DFT results

rhombohedral In2AsPO6 (R3m)
functional: MACE-MPA-0+D3(BJ) (machine-learned potential)
average volume per atom: 15.7 Å3/atom

monoclinic SnInAl3O8 (Cm)
functional: DFT-r2SCAN
average volume per atom: 11.6 Å3/atom

1T-PtSe2
functional: rev-vdW-DF2
average volume per atom: 21.4 Å3/atom
experiment: volume = 20.18 Å³/atom (diffraction)

trigonal Al4In2N3Sb3 (P3m1)
functional: DFT-r2SCAN
average volume per atom: 20.7 Å3/atom

rhombohedral Bi2SbGaS6 (R3m), at 1.5 GPa
functional: HSE06+D3(BJ)
average volume per atom: 21.8 Å3/atom

tetragonal GaPt2Zr2Sb (I-42d)
functional: DFT-r2SCAN
average volume per atom: 20.7 Å3/atom

Ti3ZnC2 (P63/mmc)
functional: DFT-PBEsol
average volume per atom: 12.3 Å3/atom

monoclinic Ag2GeS3 (P2_1/c)
functional: DFT-r2SCAN
average volume per atom: 22.2 Å3/atom
experiment: Ag2GeS3 (Cmc21): volume = 22.06 Å³/atom (diffraction)

cubic Au3Cr (Pm-3m), (001) in-plane biaxial strain of +1%
functional: DFT (LDA)
average volume per atom: 16.1 Å3/atom

gamma-Si3N4, [111] axis strained uniaxially by +4.5%
functional: PET-OMat-S (machine-learned potential)
average volume per atom: 8.8 Å3/atom
experiment: unstrained Si3N4 (P63/m): volume = 10.40 Å³/atom (295 K, diffraction)

triclinic In2MgSeS2Te (P1)
functional: DFT-r2SCAN
average volume per atom: 29.1 Å3/atom

rhombohedral AgPtPd2Sc4 (R-3m)
functional: DFT-r2SCAN
average volume per atom: 18.3 Å3/atom

BiAlF6 (R-3), at 12 GPa
functional: PBEsol+D3
average volume per atom: 11.1 Å3/atom

tetragonal PdSrSi3 (I4mm)
functional: DFT-r2SCAN
average volume per atom: 18.6 Å3/atom

monoclinic Ge4SeTe3 (Pm), at 4 GPa
functional: DFT-r2SCAN
average volume per atom: 24.5 Å3/atom

monoclinic TiMg3Li2O6 (C2/m)
functional: DFT-r2SCAN
average volume per atom: 8.9 Å3/atom